## Zn4B6O13 (I-43m)
DFT-r2SCAN results
elastic constant C11: 315 GPa
elastic constant C12: 144 GPa
elastic constant C44: 102 GPa
observed: C11 = 312.2 GPa (ultrasonic resonance), C12 = 137.6 GPa (ultrasonic resonance), C44 = 102.3 GPa (ultrasonic resonance)

## MgZn2-type TbTc2
DFT-r2SCAN results
remark: elastically unstable
elastic constant C11: 179 GPa
elastic constant C12: 193 GPa
elastic constant C13: 149 GPa
elastic constant C33: 224 GPa
elastic constant C44: 0.9 GPa

## yttrium magnesium carbide (Y3MgC3) (Pmma)
r2SCAN+rVV10 results
elastic constant C11: 126 GPa
elastic constant C12: 33.4 GPa
elastic constant C13: 41.0 GPa
elastic constant C22: 167 GPa
elastic constant C23: 34.6 GPa
elastic constant C33: 140 GPa

## barium tantalum arsenide (Ba2TaAs3) (Cmcm)
r2SCAN+rVV10 results
elastic constant C44: 36.6 GPa
elastic constant C55: 39.9 GPa
elastic constant C66: 22.1 GPa

## YFeF5 (C2/c)
r2SCAN+U results
elastic constant C11: 210 GPa
elastic constant C12: 39.7 GPa
elastic constant C13: 69.1 GPa
elastic constant C22: 138 GPa
elastic constant C23: 73.0 GPa
elastic constant C33: 133 GPa

## Mn-Ag-Zn compound MnAgZn3 (Cmcm)
DFT-r2SCAN results
elastic constant C44: 59.5 GPa
elastic constant C55: 48.8 GPa
elastic constant C66: 38.5 GPa

## Cu-Au-Zn-Al compound CuAuZnAl (F-43m)
DFT-r2SCAN results
elastic constant C11: 144 GPa
elastic constant C12: 138 GPa
elastic constant C44: 76.8 GPa

## Fe4TeSe3 (Amm2)
r2SCAN+rVV10 results
elastic constant C11: 69.3 GPa
elastic constant C12: 25.2 GPa
elastic constant C13: 12.7 GPa
elastic constant C22: 67.9 GPa
elastic constant C23: 12.7 GPa
elastic constant C33: 27.7 GPa

## Cu6MoO8 (Pm-3)
r2SCAN+U results
elastic constant C11: 330 GPa
elastic constant C12: 85.8 GPa
elastic constant C44: 17.3 GPa

## copper gold selenide (Cu2Au2Se7) (P-1)
r2SCAN+rVV10 results
elastic constant C44: 18.1 GPa
elastic constant C55: 13.1 GPa
elastic constant C66: 13.4 GPa
elastic constant C14: -4.6 GPa
elastic constant C15: -4.1 GPa
elastic constant C16: 7.2 GPa

## C8H14N4OS (P-1)
r2SCAN+rVV10 results
elastic constant C24: 0.5 GPa
elastic constant C25: -0.8 GPa
elastic constant C26: -0.4 GPa
elastic constant C34: 1.6 GPa
elastic constant C35: 3.0 GPa
elastic constant C36: 0.0 GPa

## NiAsO3 (P1)
r2SCAN+U results
elastic constant C45: -6.9 GPa
elastic constant C46: 5.7 GPa
elastic constant C56: 6.8 GPa

## ScMo2Al (P4mm)
DFT-r2SCAN results
elastic constant C11: 287 GPa
elastic constant C12: 79.4 GPa
elastic constant C13: 97.2 GPa
elastic constant C33: 176 GPa
elastic constant C44: 106 GPa
elastic constant C66: 94.1 GPa

## tantalum nickel sulfide (TaNiS3) (P21/m)
r2SCAN+rVV10 results
elastic constant C11: 145 GPa
elastic constant C12: 43.1 GPa
elastic constant C13: -1.2 GPa
elastic constant C22: 168 GPa
elastic constant C23: 14.4 GPa
elastic constant C33: 49.8 GPa

## BaGaB4O8(OH)·H2O (P-1)
DFT-r2SCAN results
elastic constant C24: -21.4 GPa
elastic constant C25: 0.0 GPa
elastic constant C26: 3.1 GPa
elastic constant C34: -4.1 GPa
elastic constant C35: 5.6 GPa
elastic constant C36: 2.2 GPa

## barium tantalum niobium sulfide (BaTaNbS6) (P3)
r2SCAN+rVV10 and r2SCAN results
elastic constant C15: -5.8 GPa

## Sc-Co-Zn compound Sc12Co6Zn (Im-3)
DFT-r2SCAN results
elastic constant C11: 105 GPa
elastic constant C12: 56.3 GPa
elastic constant C44: 38.9 GPa

## Y-Pd-Ga compound YPd2Ga5 (Immm)
DFT-r2SCAN results
elastic constant C11: 152 GPa
elastic constant C12: 77.7 GPa
elastic constant C13: 61.2 GPa
elastic constant C22: 149 GPa
elastic constant C23: 105 GPa
elastic constant C33: 170 GPa

## K2Sb4S7 (C2/c)
r2SCAN+rVV10 results
elastic constant C11: 34.9 GPa
elastic constant C12: 13.8 GPa
elastic constant C13: 19.9 GPa
elastic constant C22: 38.8 GPa
elastic constant C23: 15.4 GPa
elastic constant C33: 40.8 GPa

## BaH2TeO2F4 (Pmn21)
DFT-r2SCAN results
elastic constant C11: 71.7 GPa
elastic constant C12: 16.7 GPa
elastic constant C13: 20.2 GPa
elastic constant C22: 76.4 GPa
elastic constant C23: 28.6 GPa
elastic constant C33: 67.9 GPa

## Sn3GeSe4 (Pm)
r2SCAN+rVV10 and r2SCAN results
elastic constant C46: 1.7 GPa

## CaMn2Bi2 (P-3m1)
r2SCAN+rVV10 results
elastic constant C11: 77.4 GPa
elastic constant C12: 28.2 GPa
elastic constant C13: 27.0 GPa
elastic constant C33: 73.0 GPa
elastic constant C44: 25.1 GPa
elastic constant C14: 8.0 GPa

## monoclinic SiP2O7 (P21/c)
DFT-r2SCAN results
elastic constant C44: 97.0 GPa
elastic constant C55: 75.3 GPa
elastic constant C66: 84.5 GPa
elastic constant C15: -0.1 GPa
elastic constant C25: 13.5 GPa
elastic constant C35: -18.0 GPa

## silver tin telluride (Ag2SnTe3) (Fdd2)
r2SCAN+rVV10 results
elastic constant C11: 59.2 GPa
elastic constant C12: 27.5 GPa
elastic constant C13: 36.7 GPa
elastic constant C22: 66.6 GPa
elastic constant C23: 37.8 GPa
elastic constant C33: 49.7 GPa

## La-Mg-Pd compound La2Mg16Pd (R3m)
DFT-r2SCAN results
elastic constant C11: 77.1 GPa
elastic constant C12: 25.9 GPa
elastic constant C13: 20.9 GPa
elastic constant C33: 86.9 GPa
elastic constant C44: 21.7 GPa
elastic constant C14: -1.8 GPa

## C6H4BO2Br (C2/c)
r2SCAN+rVV10 results
elastic constant C44: 1.7 GPa
elastic constant C55: 3.5 GPa
elastic constant C66: 1.0 GPa
elastic constant C15: -0.2 GPa
elastic constant C25: 0.0 GPa
elastic constant C35: -1.4 GPa

## Sc5CO5 (C2/m)
DFT-r2SCAN results
elastic constant C46: 2.1 GPa

## barium aluminum silicide (Ba3Al2Si4) (C2/m)
DFT-r2SCAN results
elastic constant C44: 43.1 GPa
elastic constant C55: 40.4 GPa
elastic constant C66: 42.2 GPa
elastic constant C15: -8.7 GPa
elastic constant C25: -5.7 GPa
elastic constant C35: -8.4 GPa

## Ga5P3Te3 (Pmm2)
r2SCAN+rVV10 results
elastic constant C44: 48.4 GPa
elastic constant C55: 49.5 GPa
elastic constant C66: 23.3 GPa

## Y-Cu-Ga compound Y2CuGa (P21/m)
DFT-r2SCAN results
elastic constant C46: -0.6 GPa

## Ca-Pd-Ag compound Ca6PdAg5 (Cmmm)
DFT-r2SCAN results
elastic constant C44: 20.7 GPa
elastic constant C55: 20.3 GPa
elastic constant C66: 13.5 GPa

## CH8BeF4LiNO (P21/c)
r2SCAN+rVV10 results
elastic constant C11: 32.4 GPa
elastic constant C12: 10.7 GPa
elastic constant C13: 18.6 GPa
elastic constant C22: 35.1 GPa
elastic constant C23: 14.6 GPa
elastic constant C33: 44.7 GPa